Calculated properties

* CaGeP$_{2}$S$_{6}$ (R3): r2SCAN+rVV10 average volume per atom 23.0 A^3/atom
* Mn(OH)F2 (Imm2): r2SCAN+U+rVV10 maximum on-site magnetic moment 3.30 Bohr magnetons, saturation magnetization 0.00 T
* ZrMo$_{3}$N$_{4}$ (P$\bar{6}$m2): DFT-LDA (remark: doubtful: it includes the strain energy of another functional's geometry) formation energy from the elements -1.15 eV/atom
* AlLiRb$_{2}$F$_{6}$ (R$\bar{3}$m): evGW0 computed electronic band gap 12.75 eV
* CaCO3 (P3221): HSE formation energy from the elements -2.33 eV/atom; vs measured: CaCO3 (limestone (calcite), R-3c): formation enthalpy = -1206.9 kJ/mol (298.15 K)
* BaZr2SbTe5 (Imm2): r2SCAN+rVV10, for the best-conducting or the mean polarisation lowest plasmon energy for the electric field along the most conductive direction or averaged over directions 14.02 eV
* fluorite-type strontium chloride (Fm$\bar{3}$m), (001) plane strained biaxially by +3%: GGA-PBEsol softest optical mode frequency at q = 0 (negative if unstable) 126.1 cm^-1, lattice thermal conductivity (κ$_{xx}$ + κ$_{yy}$ + κ$_{zz}$)/3 at 300 K 1.742 W/m-K, phonon thermal conductivity κ$_{ph}$ in the plane normal to c at 300 K 1.718 W/m-K, lattice thermal conductivity in the c direction at 300 K 1.790 W/m-K, mean κ$_{lat}$ of the monoisotopic crystal at T = 300 K 1.749 W/m-K; vs measured: unstrained SrCl2 (Fm-3m): thermal conductivity = 2.3 W/(m K) (300 K), thermal conductivity = 2.2074 W/(m K) (ceramic, 299.01 K, 99% dense, hot pressed with 3 vol% TiO2, corrected for radiation and TiO2, radial heat flow), thermal conductivity = 2.11 W/(m K) (ceramic, 300 K, hot-pressed, impure, corrected for 3 vol% TiO2 opacifier)
* Ba2ZrSi2O8 (P-3): r²SCAN average volume per atom 16.8 A^3/atom
* SiNF (Pca2$_{1}$): r2SCAN+D4 volumetric mass density 2.96 g/cc, energy relative to competing phases -19 meV/atom
* GaBS$_{3}$ (Cc): r²SCAN formation energy from the elements -0.57 eV/atom
* Al$_{2}$In$_{2}$Si$_{3}$O$_{10}$ (Fdd2): r2SCAN+rVV10 volumetric mass density 3.23 g/cc, energy relative to competing phases 88 meV/atom, cohesive energy 6.00 eV/atom
* ZnSi$_{3}$P$_{4}$ (P2/m): r2SCAN+rVV10 magnetic moment 0.00 μ_B/atom
* GeSiC$_{2}$ (P$\bar{4}$m2), +1% [001] uniaxial strain: revPBE+D3(BJ) computed lowest direct band-gap energy E$_{dir}$ 1.989 eV
* t-zirconium dioxide, at 7.5 GPa: GGA-PBE average volume per atom 11.1 A^3/atom; vs measured: ZrO2 (P42/nmc) at ambient pressure: volume = 11.16 Å³/atom (diffraction)
* Ga$_{3}$Y$_{2}$Ge$_{3}$ (Amm2): r2SCAN+rVV10 net transport spin polarization along the majority-spin direction 0.0 %, rms group velocity of electrons at the Fermi energy 7.02 10⁵ m/s, lowest intraband plasma frequency over all polarization directions 3.19 eV, bulk resistivity times mean free path, ρ$_{0λ}$ 14.9 10⁻¹⁶ Ω m², minimum ρλ over the transport axes 10.5 10⁻¹⁶ Ω m², (ρλ)_max (worst axis) 30.1 10⁻¹⁶ Ω m²
* cesium hexafluoroarsenate (R$\bar{3}$m): GGA-PBE formation energy from the elements -2.45 eV/atom